Computed values

At the r²SCAN level, LaCoAl4 (Pmma) shows a Cv (T = 50 K) of 24.0 J/(mol K), a Cv (T = 100 K) of 70.2 J/(mol K), a Cv (T = 200 K) of 118.2 J/(mol K), a Cv (T = 298 K) of 133.8 J/(mol K), a Cv (T = 600 K) of 145.2 J/(mol K) and a Cv (T = 1000 K) of 148.2 J/(mol K).

According to r²SCAN, orthorhombic KSbClF3 (#61) has an entropy of lattice vibrations at 50 K of 30.6 J/(mol K), an entropy of lattice vibrations at 100 K of 79.2 J/(mol K), an entropy of lattice vibrations at 200 K of 153.0 J/(mol K), an entropy of lattice vibrations at 298 K of 204.6 J/(mol K), an entropy of lattice vibrations at 600 K of 303.0 J/(mol K) and an entropy of lattice vibrations at 1000 K of 378.0 J/(mol K).

According to PBEsol+DMFT, TaRu3Al2 (P4/mmm) has a Sommerfeld coefficient γ of 4.458 mJ/(mol K²).

According to r²SCAN, tetragonal Ca2Zn3Al4Sn (#115) has a ΔE_hull of 63 meV/atom, a cohesive energy per atom of 2.90 eV atom⁻¹, a N(EF) of 0.20 per eV per atom, a γ_bare of 4.8 mJ/(mol K²), a D_calc of 4.10 g/cm^3 and a spin-orbit-corrected formation energy per atom of -0.283 eV atom⁻¹.

At the r2SCAN+rVV10 level, orthorhombic La4SbP2O (#63) shows a ΔE_hull of 24 meV/atom, a cohesive energy per atom of 5.79 eV atom⁻¹, a N(EF) of 0.42 per eV per atom, a γ_bare of 8.00 mJ/(mol K²), a D_calc of 5.65 g/cm^3 and a spin-orbit-corrected formation energy per atom of -2.080 eV atom⁻¹.

According to PET-OMAD-S (machine-learned potential), β-TaNO has a minimum optical phonon frequency ω_min at the Γ point (imaginary modes negative) of 130.1 cm^-1, an average linear CTE at 300 K of 3.795 10⁻⁶/K, a Grüneisen γ(300 K) of 1.138, a Cp at 300 K of 53.67 J/(mol K) and a S at 298.15 K of 49.62 J/(mol K).

According to r²SCAN, tetragonal MgHfCuIn (#99) has a ΔE_hull of 74 meV/atom, a cohesive energy per atom of 3.74 eV atom⁻¹, a N(EF) of 0.58 per eV per atom, a γ_bare of 5.44 mJ/(mol K²), a D_calc of 8.41 g/cm^3 and a spin-orbit-corrected formation energy per atom of -0.152 eV atom⁻¹.

According to PBEsol+DMFT, orthorhombic Ba2IrNiCd4 (#38) has a Sommerfeld coefficient γ of 11.856 mJ/(mol K²).

According to r²SCAN, Ca3Pd6Bi5 (Immm) has a ΔE_hull of 26 meV/atom, a cohesive energy per atom of 3.62 eV atom⁻¹, a N(EF) of 0.41 per eV per atom, a γ_bare of 13.7 mJ/(mol K²), a D_calc of 9.37 g/cm^3 and a spin-orbit-corrected formation energy per atom of -0.559 eV atom⁻¹.

At the PBEsol+DMFT level, CuAl2-type Cr2B shows a Sommerfeld coefficient γ of 7.869 mJ/(mol K²). Experimentally, Cr2B (Fddd) has a Sommerfeld coefficient of 11.1 mJ/(mol K²) (from 2 to 10 K, from the heat capacity, on a polycrystal).

According to r2SCAN, harmonic, hexagonal CaBeGe (#187) has a ratio of the frequencies just above and just below the lowest phonon gap in r2SCAN (1 for a gapless spectrum) of 1.48, a ZPVE (r²SCAN) of 46.4 meV/atom and a r2SCAN phonon entropy Sph(298 K) of 78.6 J/(mol K).

According to r²SCAN, monoclinic La5Ni4 (#12) has a ΔE_hull of 16 meV/atom, a cohesive energy per atom of 4.48 eV atom⁻¹, a N(EF) of 0.95 per eV per atom, a γ_bare of 20.07 mJ/(mol K²) and a D_calc of 6.95 g/cm^3.